Simulation summary

Within PBEsol, Al in Fm-3m is found to have an electron MFP at room temperature of 23.11 nm.
RuCu2Be3 in #164 was studied in PBEsol, where its ω_log equals 21.3 meV, its clean-limit London penetration depth equals 43 nm, its ξ_clean equals 269 nm, its superconducting gap anisotropy on the Fermi surface equals 43 % and its product λ⟨ω²⟩ of EPC constant and mean square phonon frequency equals 553 meV².
W2FeCoSi2 in #40 (non-spin-polarized) was studied in r2SCAN, where its ρ_calc equals 12.40 g cm⁻³, its cohesive energy equals 6.03 eV/atom and its DOS at the Fermi level equals 0.722 per eV per atom.
Within r²SCAN+rVV10, Li6ZnTe4 in P63mc is found to have a bulk elastic modulus of 25 GPa.
AcSn2Br7 in #4 was studied in r²SCAN+rVV10, where its formation energy from the elements equals -1.4 eV/atom.
Within r2SCAN, rock-salt TiN in Fm-3m (+2% uniaxial strain along [111], other dimensions held) is found to have a bulk resistivity × MFP, basal plane of 5.972 10⁻¹⁶ Ω m², a (ρλ)_c of 6.321 10⁻¹⁶ Ω m², an E_strained − E_unstrained of 6.125 meV/atom and an axial stress under uniaxial loading (tensile positive) of 10.36 GPa.
Li4NbSe2Cl3 in R3m was studied in r²SCAN+rVV10, harmonic, where its r2SCAN frequency of the lowest optical mode at Γ (negative values denote imaginary frequencies) equals 54 cm⁻¹, its maximum Γ-point phonon frequency ω_max (r²SCAN, no non-analytic term correction) equals 420 cm⁻¹, its minimum r2SCAN phonon frequency at cell-doubling zone-boundary points (negative if imaginary) equals 23 cm⁻¹, its r²SCAN minimum phonon frequency (negative if imaginary, otherwise set to 0) equals 0 cm⁻¹, its highest lattice vibrational frequency from the r2SCAN meta-GGA equals 420 cm⁻¹ and its mean phonon wavenumber at the r²SCAN level equals 207 cm⁻¹.
Within PBEsol, δ-Pd2Al3 is found to have a ρ_calc of 6.185 g cm⁻³, a ⟨dNN⟩ of 2.532 angstrom, a lattice constant a of 4.200 angstrom, a lattice parameter c of 5.163 angstrom and an average distance from the Al site to its first coordination shell of 2.743 angstrom. Experiment gives it a density of 6.132 g/cm³ (X-ray) and a = 4.22, c = 5.15 Å (Ni2Al3 type (D5_13), hexagonal, X-ray diffraction).
Within PBE, ilmenite-type magnesium metagermanate in #148 is found to have an ε(0) of 11. Experiment gives MgGeO3 (Pbca) a static permittivity of 6.8 (polycrystal, microwave dielectric measurement).
Within PBEsol, NbRuRhGa in #99 is found to have a wavenumber of the lowest-lying optical phonon at the Brillouin zone centre (negative if imaginary) of 124.3 cm⁻¹.
Zn2NBr in Pna21 was studied in an independent-particle absorption spectrum (r²SCAN, shifted to HSE06's gap), where its Δn(589 nm) equals 0.049, its 589 nm refractive index equals 2.20 and its theoretical optical absorption edge minus bandgap equals 0.13 eV.
Within r²SCAN, of the electrons alone, at long wavelengths, RbKI2O4F4 in #4 is found to have a linear birefringence of 0.086 and a real part of the refractive index of 1.646.
NaMnO2 (sodium manganese dioxide) in #122 was studied in r2SCAN, where its net magnetic moment μ equals 0.0 μ_B/atom.
Within r²SCAN+rVV10, Hg3Zn7Cl20 in #5 is found to have a formation energy from the elements of -1.2 eV/atom.
PbCu3O4 in #74 was studied in a study of an altermagnet's splitting in HSE06 (with r²SCAN's k-mesh correction) (remark: from a coarse k-mesh), where its average altermagnetic splitting ⟨ΔE⟩ from HSE06 equals 0.035 eV.
Within r²SCAN+rVV10, GaSbSe in #156 (remark: or more) is found to have a mh* along the heaviest direction of 50 mₑ.
K2PdC2 in #164 was studied in r²SCAN+rVV10, where its theoretical lowest direct bandgap equals 1.58 eV. In the lab, K2PdC2 (P-3m1) shows a smallest direct gap of 2.55 eV (powder, diffuse reflectance).
Within PBEsol, antifluorite lithium telluride (-1.2% strain applied along the [111] axis) is found to have a bulk elastic modulus of 28 GPa.
Within r2SCAN, TaCo8 in I4/mmm (no spin) is found to have a formation energy from the elements of 0.3 eV/atom.
Sc2GaN3 in #139 (-4.5% axial strain along [001] at fixed cross-section) was studied in mBJ, where its electron band mass equals 0.40 mₑ.
The (100) surface plane of In2TeS in #31 (film 8.5 angstroms in thickness) was studied in HSEsol, where its E_vac − E_CBM equals 4.1 eV.
Within PBE, Pt3Bi in #221 is found to have a volume per atom of 18 A^3/atom.
wurtzite aluminum nitride in #186 (+2% (0001) biaxial strain) was studied in PET-OMat-S (machine-learned potential), where its volume per atom equals 11 A^3/atom. In the lab, unstrained AlN (P63mc) shows a volume of 10.43 Å³/atom (diffraction).
Within r²SCAN+rVV10, ScOI (scandium oxyiodide) in #166 is found to have a formation energy from the elements of -2.7 eV/atom.